SrAu<sub>3</sub>Sn [P4/nmm] was studied in SevenNet-0 (machine-learned potential), where its B<sub>0</sub> equals 61 GPa.

Within DFT (r2SCAN), Zr<sub>4</sub>CoRh<sub>3</sub> [Pm] is found to have a B<sub>0</sub> of 155 GPa.

RbKCa<sub>2</sub>As<sub>2</sub> [P4mm] was studied in PET-OMat-S (machine-learned potential), where its B<sub>0</sub> equals 21 GPa.

Within r²SCAN+U, Hf2MoO6 [Pbcn] is found to have a B<sub>0</sub> of 211 GPa.

Within r²SCAN+U, MgCr<sub>2</sub>O<sub>6</sub> [Amm2] is found to have a B<sub>0</sub> of 67 GPa.

Within DFT (r2SCAN), TaFeRh<sub>2</sub> [P4/mmm] is found to have a B<sub>0</sub> of 243 GPa.

Within r²SCAN+rVV10, CoN<sub>2</sub>F<sub>2</sub> [P-3m1] is found to have a B<sub>0</sub> of 29 GPa.

Within DFT-PBEsol, Ta<sub>11</sub>WSi<sub>24</sub> [C2] is found to have a B<sub>0</sub> of 200 GPa.

B<sub>5</sub>Al<sub>2</sub>P<sub>4</sub>As<sub>3</sub> [R3m] was studied in DFT-PBEsol, where its B<sub>0</sub> equals 113 GPa.

cristobalite-type BPO<sub>4</sub> was studied in r²SCAN+rVV10, where its B<sub>0</sub> equals 67 GPa. As measured, BPO4 (I-4) has a bulk modulus of 56 GPa (powder, high-pressure X-ray diffraction).

ThAuSi [P-6m2] was studied in DFT (r2SCAN), where its B<sub>0</sub> equals 129 GPa.

Within DFT (r2SCAN), La<sub>5</sub>CoIn<sub>2</sub> [Pbam] is found to have a B<sub>0</sub> of 40 GPa.